Ge3Bi2Te6 (R3m), +0.75% strain applied along the [11-20] axis
functional: rVV10
average volume per atom: 32.5 Å3/atom
observed: unstrained Ge3Bi2Te6 (R3m): volume = 28.37 Å³/atom (diffraction)

SiGe3O8 (P-4)
functional: r2SCAN
static dielectric constant: 4.6

HRhS2 (Pmn2_1)
functional: PET-OMAD-S+D3(BJ) (machine-learned potential)
softest optical mode frequency at q = 0 (negative if unstable): 91.81 cm-1

Au4CuMn (P4/mmm)
functional: r2SCAN+SOC
magnetic anisotropy constant K: -1.77 MJ/m³

tetragonal WNiSr2O6(100) surface, O-terminated, with O beneath
functional: r2SCAN+U
calculated forbidden gap width at the crystal surface: 2.40 eV

Al4B6O15 (R3), H interstitial
functional: r2SCAN with HSE06 band edges
transition level ε(+/-) measured from the VBM: 3.92 eV
transition level ε(+/-) measured down from the CBM: 3.84 eV

InAlWO6 (P-31c), +1.2% biaxial strain in the (11-20) plane
functional: r2SCAN
remark: doubtful
hole effective mass (harmonic mean over directions): 1.949 m_e

In2MgO4 (P2_1/m)
functional: PBEsol+D3(BJ)
calculated bandgap energy: 1.20 eV

Sc3Se (Cmcm), (010) surface
functional: r2SCAN
remark: on the second side of (010), with the saddle 0.53 eV below the gas
DFT-r2SCAN reaction barrier for NH3 dissociation starting from the free molecule and clean surface: 0.00 eV

Sr4Nb5O15 (C2/m)
functional: PBEsol+DMFT at 600 K, paramagnetic
mass enhancement m*/m from DFT+DMFT: 1.17
DMFT-calculated electronic heat capacity coefficient per f.u.: 16.0 mJ/(mol K²)
maximum DMFT instantaneous local moment √⟨m_z²⟩: 1.44 μB
maximum persistent local magnetic moment along one axis in the paramagnetic state (DMFT): 0.12 μB
calculated paramagnetic-phase band gap from dynamical mean-field theory: 0.0 eV

GaZnAuAg (F-43m)
functional: r2SCAN
density of states at the Fermi level with spin-orbit coupling: 0.19 per eV per atom

Po2Te (P-3m1)
functional: r2SCAN
total magnetic moment per atom: 0.00 μ_B/atom

RuSbAs (Pmn2_1), same cell size and shape as NiSbAs
functional: r2SCAN
softest optical mode frequency at q = 0 (negative if unstable): 70.40 cm-1

Co7Y2B3 (P6/mmm)
functional: r2SCAN
number of 4d electrons per yttrium atom in filled states: 2.2
barycentre of the filled part of the Y 4d band referenced to the Fermi energy: -2.85 eV
number of 3d electrons per cobalt atom in filled states: 7.8
barycentre of the filled part of the Co 3d band referenced to the Fermi energy: -2.42 eV
number of 2p electrons per boron atom in filled states: 2.7
barycentre of the filled part of the B 2p band referenced to the Fermi energy: -4.03 eV

Zr6TiNb (I4/mmm)
functional: r2SCAN
bulk modulus B: 88 GPa

chalcopyrite SnCdAs2
functional: BEEF-vdW
average volume per atom: 30.1 Å3/atom

Sn2Au3Pd4 (C2/m)
functional: r2SCAN
volume-specific absorption cross-section σ_abs/V of a small sphere in H₂O (400–700 nm): 23 μm²/μm³
volume-specific absorption cross-section σ_abs/V of a small sphere in H₂O (700–1350 nm): 4.5 μm²/μm³

Sr2TiO9P2 (Cc)
functional: r2SCAN
K/G: 1.87
longitudinal sound velocity: 6.60 km/s
v_t: 3.68 km/s
average sound velocity: 4.10 km/s
θ_D: 531 K
minimum lattice thermal conductivity: 1.5 W/m-K

Zn3Mg5O8 (I4/mmm), Al atom occupying a Mg lattice site (site 2 of 2), substituted fraction x = 1/10
functional: PBEsol+U
remark: doubtful
net spin magnetic moment per cell: 0.001 μB
maximum spin magnetic moment on a single atom: 0.000 μB

Sn3Ca2As (Cm)
functional: HSE06
average volume per atom: 27.0 Å3/atom

PtSmF7 (P2_1/c)
functional: r2SCAN
m_e* (DOS): 9.0 m_e
effective DOS N_c (T = 300 K): 6.8e+20 cm^-3
CB1–CB2 separation: 0.00 eV
hole effective mass: 8.4 m_e
effective hole mass for density of states calculations: 15 m_e
N_v at 300 K: 1.4e+21 cm^-3

BaMn2P2O8 (R-3)
functional: r2SCAN+U
energy above hull (E_hull): 0.0 meV atom⁻¹
density: 4.41 g/cm^3

RuNaKO4 (Pnna)
functional: r2SCAN
total magnetic moment per atom: 0.00 μ_B/atom

TlAgPd2 (P4/mmm)
functional: r2SCAN
plasma frequency: 3.83 eV
Fermi velocity v_F (rms): 7.80 ×10⁵ m/s
ρλ: 27.6 ×10⁻¹⁶ Ω m²
lowest plasma frequency ω_p: 3.42 eV
maximum plasma frequency: 4.53 eV
electrical resistivity times electron mean free path (ρ·λ) for transport along the best axis: 20.4 ×10⁻¹⁶ Ω m²

PtIrCrV (Pmmm)
functional: r2SCAN
imaginary dielectric function ε_2 (interband only) at 0.5 eV: 35
imaginary dielectric function ε_2 (interband only) at 0.75 eV: 31
imaginary dielectric function ε_2 (interband only) at 1 eV: 28
imaginary dielectric function ε_2 (interband only) at 1.25 eV: 29
imaginary dielectric function ε_2 (interband only) at 1.5 eV: 29
imaginary dielectric function ε_2 (interband only) at 2 eV: 35

Cd3BeO4 (I-42m), same cell size and shape as BeZn3O4
functional: r2SCAN+D3(BJ)
softest optical mode frequency at q = 0 (negative if unstable): -109.2 cm-1

Sn4Pd2Sb (R-3m)
functional: r2SCAN
rigidity modulus: 17.2 GPa
E-modulus: 48.0 GPa
negative ratio of transverse to axial strain: 0.40
density: 7.96 g/cm^3
bulk modulus: 77.7 GPa
universal elastic anisotropy index: 0.24

film of Pr(0001) on trigonal La2O3(0001)
functional: r2SCAN+rVV10
remark: this method failed a lab check: work of separation
work of separation W_sep: 1.17 J/m²

Ga2GeO5 (Pnnm)
functional: derived from HSE06 and from an estimate of the branch point (r2SCAN)
shifted charge neutrality level (CNL) relative to the CBM: -0.761 eV

NaRhS2 (R-3m), (10-17) surface
functional: r2SCAN
specific surface energy: 0.69 J/m²

Ca3USc2As6 (C2/m)
functional: r2SCAN shifted to the HSE06 gap+SOC
calculated excess of the optical onset over the energy gap: 0.13 eV
E_onset (direct absorption, α = 10/μm): 1.75 eV
direct absorption coefficient at 589 nm: 34 per μm
ideal solar cell efficiency for a 0.5 μm thick absorber with direct absorption only: 29.6 %

RhLi6KO6 (R-3m)
functional: r2SCAN
Rh local moment: 0.99 μB
O local moment: 0.12 μB